DFT results

the ZrP2Se6 (0001) surface (R3, rhombohedral) was studied in r²SCAN+rVV10, where its E_surf equals 0.13 J/m2.
Within r²SCAN+rVV10 shifted to the HSE06 gap, TcRb2Br2Cl4 (I4/mmm, tetragonal) is found to have a lowest photon energy with direct absorption coefficient α_dir ≥ 1 μm⁻¹ of 3.23 eV, a calculated absorption threshold measured from the band-gap energy of 0.14 eV, a lowest photon energy with direct absorption coefficient α_dir ≥ 10 μm⁻¹ of 3.26 eV, a direct contribution to the absorption coefficient at 589 nm of 0.00 per μm and a theoretical maximum power conversion efficiency of a 0.5 μm thick solar cell from direct absorption of 2.4 %.
Within PBEsol, InBN2 (I-42d, tetragonal) is found to have an enthalpy of formation of -0.41 eV/atom.
Within r2SCAN, Sr2IrZn3Ge4 (P-4m2) is found to have a per-atom electron population of the occupied Ge(4p) states of 3.5 and a DOS-weighted average of E − E_F over occupied Ge 4p states of -3.17 eV.
rhombohedral lanthanum aluminum oxide (R-3c, rhombohedral) was studied in HSE06, where its mean atomic volume equals 10.8 Å3/atom. Measurements on LaAlO3 (R-3c) find a volume of 10.85 Å³/atom (diffraction).
Ni on Cu's site in YCuTe2 (P3m1) (in the growth that favours it most) was studied in r²SCAN+rVV10 with HSE06 band edges (remark: further charges may be stable), where its E_form (E_F at midgap) equals 0.62 eV.
BaAuCmSe3 (Cmcm) was studied in r²SCAN+rVV10, where its n-type DOS effective mass equals 1.5 m_0, its effective density of states for electrons at T = 300 K equals 4.5e+19 per cm³, its gap to the next-higher conduction band in the same spin channel equals 0.00 eV, its hole effective mass equals 0.69 m_0, its m_h* (DOS) equals 0.78 m_0 and its N_v at 300 K equals 1.7e+19 per cm³.
Cu5SrP3 (Cmcm, orthorhombic) was studied in r2SCAN, where its plasma frequency equals 3.43 eV, its root-mean-square Fermi velocity equals 4.44 ×10⁵ m/s, its resistivity–mean free path product (ρλ) equals 19.9 ×10⁻¹⁶ Ω m², its lowest plasma frequency ω_p equals 2.21 eV, its maximum plasma energy ħω_p equals 4.32 eV and its resistivity × MFP along the best axis equals 12.7 ×10⁻¹⁶ Ω m².
Within r2SCAN, Ir2Y3 (P-3m1, trigonal) is found to have a ρλ along the worst axis of 20.6 ×10⁻¹⁶ Ω m².
Mn5Te8 (C2/m, monoclinic) was studied in r²SCAN+rVV10, where its Mn 3d PDOS at E_F (states/eV/Mn atom) equals 0.17, its Te 5s PDOS at E_F (states/eV/Te atom) equals 0.009 and its Te 5p PDOS at E_F (states/eV/Te atom) equals 0.46.
Within r²SCAN+rVV10, ZnAu3Ba8 (R-3m, rhombohedral) is found to have an enthalpy of formation of -0.38 eV/atom.
C19H24N4O2 (P1) was studied in r²SCAN+rVV10, where its shear modulus equals 5.6 GPa, its modulus of elasticity equals 14.8 GPa, its Poisson's ratio equals 0.32, its density ρ equals 1.35 g cm⁻³, its incompressibility K equals 13.0 GPa and its universal anisotropic index equals 4.9.
Within r2SCAN, PdBa2F6 (Cmce, orthorhombic) is found to have a compression modulus of 60 GPa.
AcFrF4 (P4/mmm, tetragonal) was studied in r²SCAN shifted to the HSE06 gap, where its n_∞ equals 1.54, its ε_∞ equals 2.39, its refractive index at a wavelength of 589 nm equals 1.55, its static electronic birefringence equals 0.014, its birefringence Δn at 589 nm equals 0.014 and its Abbe's number equals 86.
Al2InN3 (P3m1, trigonal) (under 4.5 GPa pressure) was studied in PET-OMAD-S (machine-learned potential), where its mean atomic volume equals 11.8 Å3/atom.
A neutral vacancy on the copper sublattice in SnCuDy (P6_3mc, hexagonal) (Cu-rich conditions) was studied in r2SCAN, where its formation energy of the unrelaxed defect equals 1.02 eV and its change in total magnetic moment excluding 4f moments equals 0.0 μB.
Within r2SCAN, YbKSiS4 (P2_1, monoclinic) (T = 600 K) is found to have a κ_ph of 0.57 W/m-K, an isotopically pure lattice thermal conductivity of 0.58 W/m-K, a lattice thermal conductivity of a polycrystal with 100 nm grains of 0.50 W/m-K, a lattice thermal diffusivity α_L of 0.35 mm²/s, an isochoric volumetric heat capacity of 1.63 MJ/(m³ K) and a heat-capacity-weighted anharmonic phonon linewidth as a percentage of frequency of 7.4.
C6H6BrNO2 (P2_1/c, monoclinic) was studied in r²SCAN+rVV10, where its effective mass of electrons equals 9.70 m_0.
Aluminum at the hafnium position in amorphous Hf33.33O66.67 was studied in HSE06 (remark: this method missed its lab check; a learned potential made the glass; only 3 of 6 sites gave a value), where its spread (1σ) across sites of the vertical defect level above E_v for charge 0 to -1 equals 0.48 eV.
the barium zirconium borate (10-14) surface (R-3c, rhombohedral) (top layer O, then B, O, O and BaZr, from the bulk band edges) was studied in r2SCAN, where its surface ionization potential (IP) equals 7.20 eV.
GaPt2BaSi (P4/nmm, tetragonal) was studied in r2SCAN, where its ρλ along the worst axis equals 32.3 ×10⁻¹⁶ Ω m².
InY4Se3 (Cmmm, orthorhombic) was studied in r²SCAN+rVV10, where its lightness in the CIE L*a*b* color space equals 69, its a* equals 2, its color parameter b* equals 3 and its chroma C* equals 3.
BiFr4Br (C2/c, monoclinic) was studied in r²SCAN+rVV10, where its Bi 6s PDOS at E_F (states/eV/Bi atom) equals 0.00, its Bi 6p PDOS at E_F (states/eV/Bi atom) equals 0.16 and its Br 4p PDOS at E_F (states/eV/Br atom) equals 0.00.
Within PET-OMAD-S (machine-learned potential), HgZnS2 (Pmn21) is found to have a G_VRH of 23.09 GPa, a VRH Young's modulus of 62.00 GPa, a Poisson's ratio (Hill) of 0.343, a longitudinal acoustic velocity (polycrystalline average) of 3.934 km s⁻¹, an isotropic aggregate V_S of 1.924 km s⁻¹ and a Debye temperature derived from elastic moduli of 229.7 K.
cobalt monoboride (Cmcm, orthorhombic) ([010], [100] shear strain component = +2.25%) was studied in r2SCAN, where its minimum optical phonon frequency ω_min at the Γ point (imaginary modes negative) equals 193.0 cm^-1.
Within r2SCAN, PdZnMgF6 (P-31c, trigonal) is found to have a constant-volume specific heat capacity at 298 K of 0.614 J g⁻¹ K⁻¹.
Mg2GeSiN4 (Pmn2_1, orthorhombic) was studied in HSE06, where its calculated lowest direct bandgap equals 3.96 eV and its calculated energy gap including spin-orbit interaction equals 3.96 eV.
PdNaF3 (P2_1/m, monoclinic) was studied in r2SCAN, where its mean Bader charge on sodium atoms equals 0.91 e, its mean Bader charge on palladium atoms equals 1.13 e and its mean Bader charge on fluorine atoms equals -0.68 e.
Germanium at the arsenic position in sperrylite (platinum diarsenide) (under the most favorable growth conditions for the defect) was studied in r²SCAN with HSE06 band edges, where its E_form (E_F at midgap) equals 0.14 eV.
Nitrogen at the oxygen position in InScCu2O4 (P-3m1, trigonal) (Wyckoff position 2d (1/3, 2/3, 0.41), most favorable growth conditions for the defect) was studied in r²SCAN with HSE06 band edges (remark: further charges may be stable), where its E_form (E_F at midgap) equals 3.33 eV.
Within r2SCAN, Sn7Fe8La21C12 (Fm-3m, cubic) is found to have a mean Bader charge on lanthanum atoms of 1.45 e, a mean Bader charge on iron atoms of 0.33 e, a mean Bader charge on tin atoms of -1.97 e and a mean Bader charge on carbon atoms of -1.61 e.
Within r2SCAN, Ag4Au2In3 (P-1) is found to have a plasma frequency of 7.01 eV, a root-mean-square Fermi velocity of 11.7 ×10⁵ m/s, a resistivity–mean free path product (ρλ) of 12.2 ×10⁻¹⁶ Ω m², a lowest plasma frequency ω_p of 6.28 eV, a maximum plasma energy ħω_p of 7.66 eV and a resistivity × MFP along the best axis of 10.6 ×10⁻¹⁶ Ω m².